| crystal | space group | case | measured | functional | remark | result |
|---|---|---|---|---|---|---|
| zircon-type lutetium orthovanadate | I4_1/amd | at 6 GPa | LuVO4 (I41/amd) at ambient pressure: volume 12.80 Å³/atom (298 K, diffraction) | PET-OMAD-S (machine-learned potential) | - | mean atomic volume 12.2 Å³/atom |
| alpha-cadmium diphosphide | - | - | CdP2 (P43212): band gap 2.06 eV (single crystal, 300 K) | r2SCAN | - | calculated Eg^dir 1.92 eV |
| hexagonal Mo4TaCo3N8 | P6_3/mmc | - | - | r2SCAN | - | magnetic moment per atom 0.00 μB per atom |
| hexagonal FeF3 (iron trifluoride) | P6_322 | - | - | a study of an altermagnet's splitting in HSE06 (with r²SCAN's k-mesh correction) | - | mean AM spin splitting at the HSE06 level 0.040 eV |
| tetragonal NiMgGe | P4/nmm | - | - | PBEsol | - | bulk resistivity at room temperature 15.4 micro-ohm cm |
| RuPt3 | Pm-3m | - | - | r2SCAN | - | largest atomic magnetic moment 1.83 μB; magnetisation μ0M 0.00 T; modulus of the electron spin polarization P(EF) 0.0 %; E(lowest non-FM order) − E(FM) -139.4 meV per magnetic atom |
| LaCu2 | P6/mmm | +0.8% uniaxial strain along [0001] | unstrained LaCu2 (P6/mmm): volume 20.76 Å³/atom (diffraction) | PBE | - | mean atomic volume 20.9 Å³/atom |
| tetragonal Ni3Ta | I4/mmm | on the lattice of TaGa3 | - | PBEsol | - | density of states within about 0.2 eV of the Fermi energy 0.544 states/eV per atom; average Fermi velocity 3.425 10⁵ m/s; maximum site-projected spin moment 0.000 μB; polarization-averaged intraband plasma energy 3.639 eV; in-plane Drude plasma frequency 4.015 eV; ħω_p,c 2.735 eV |
| orthorhombic MoTaBC | Cmcm | - | - | r2SCAN | - | theoretical density 11.61 g/cm3; energy above the convex hull of competing phases -50 meV per atom; cohesive energy of the solid 7.50 eV per atom; N(EF) 0.21 per eV per atom |
| cubic ZrSb | P2_13 | - | - | r2SCAN | - | lowest principal value of ρe-ph at 300 K from the r2SCAN functional 23.37 micro-ohm cm |
| monoclinic HBO2 (metaboric acid) | P2_1 | gap: G0W0, wavelength: 157, thickness: 500 | - | G0W0@r²SCAN | - | calculated G0W0 band gap to which the spectrum is shifted 10.86 eV |
| rhombohedral Mn3K2F12 | R-3m | transition: Curie | - | r²SCAN+U fit to orders | - | Weiss temperature θ from a fit to spin-configuration energies 342 K; magnon bandwidth W from a fit to the energies of magnetic configurations 99 meV |
| orthorhombic VOF3 (vanadium(V) oxyfluoride) | Imm2 | - | VOF3 (phase not stated): density 2.459 g/cm³ (293 K, pycnometry) | r²SCAN+D4 | - | theoretical density 3.26 g/cm3; energy above the convex hull of competing phases 11 meV per atom |
| PbCl2-type barium fluoride | - | - | BaF2 (Fm-3m): volume 19.86 Å³/atom (diffraction) | r²SCAN0 | - | mean atomic volume 17.7 Å³/atom |
| trigonal Cs2GeF6 (cesium hexafluorogermanate) | P-3m1 | - | - | r2SCAN | - | ion-clamped dielectric constant 2.18; lowest zone-centre optical mode frequency 56 cm-1; highest phonon frequency at Γ with the non-analytical term correction 622 cm-1 |
| NaSc4Se5 | I4/m | - | - | r²SCAN+rVV10, from the optical spectrum | - | ħω_p (Drude) 3.81 eV |
| rhombohedral Ir3Y | R-3m | - | - | r2SCAN | - | magnetic moment per atom 0.00 μB per atom |
| orthorhombic GaCa2N | Cmcm | - | - | r²SCAN+rVV10 | - | total solar absorptance of a smooth, flat surface 54 %; −ε1/ε2 at 1550 nm 0.68; optical reflectivity at a wavelength of 1550 nm 60 %; daylight transmittance at a film thickness of 10 nm 42 %; polarization contrast in reflectance at 1550 nm 51 points; ratio of the second-largest to the largest principal plasma energy 0.77 |
| hexagonal Pb3CdSr5 | P6_3/mcm | - | - | r2SCAN | - | magnetic moment per atom 0.09 μB per atom |
| hexagonal MgLi5SiP | P-6m2 | - | - | r2SCAN | - | E_form -0.51 eV per atom |
| orthorhombic Tl2Ru | Fddd | - | - | optB88-vdW | doubtful: it includes the strain energy of another functional's geometry | E_form 0.65 eV per atom |
| CaF2-type cobalt disilicide | - | - | volume 12.87 Å³/atom (diffraction) | vdW-DF-cx | - | mean atomic volume 12.8 Å³/atom |
| rhombohedral Al2SeS | R3m | - | - | PBE+D3(BJ) | - | calculated band gap 1.25 eV |
| tetragonal ThCr2Si2O8 | P422 | - | - | r²SCAN+U | - | largest atomic magnetic moment 2.79 μB; magnetisation μ0M 0.00 T; E(lowest non-FM order) − E(FM) -414 meV per magnetic atom |
| CsRbPt | Pnma | - | - | r2SCAN | - | theoretical density 6.03 g/cm3; energy above the convex hull of competing phases 70 meV per atom; cohesive energy of the solid 2.45 eV per atom |
| hexagonal LaB3N4 | P-6m2 | - | - | r2SCAN | - | ion-clamped dielectric constant 4.99; lowest zone-centre optical mode frequency 196 cm-1; highest phonon frequency at Γ with the non-analytical term correction 1403 cm-1; mean infrared-active phonon frequency 237 cm-1 |
| tetragonal Cd4Pd5Si | P4/mmm | - | - | r²SCAN, from the optical spectrum | - | ħω_p (Drude) 5.82 eV |
| AlB2-type scandium diboride | - | -1.6% biaxial strain in the (10-10) plane | - | optB88-vdW | - | density of states within about 0.2 eV of the Fermi energy 0.294 states/eV per atom; average Fermi velocity 5.937 10⁵ m/s |
| orthorhombic AuRbCs | Pnma | - | - | r2SCAN | - | mean atomic volume 46.4 Å³/atom |
| cubic cadmium telluride | - | - | volume 34.01 Å³/atom (diffraction) | PBE+D4 | - | mean atomic volume 34.6 Å³/atom |
| tetragonal CaSiN2 (calcium silicon nitride) | I-42d | compare: elements | - | BEEF-vdW | - | DFT formation energy E_form (BEEF-vdW) -1.203 eV per atom; BEEF-vdW ensemble spread in E_form 0.210 eV per atom |
| monoclinic VNbS4Br4 | C2 | - | - | r²SCAN+rVV10 | - | static dielectric constant 7.1 |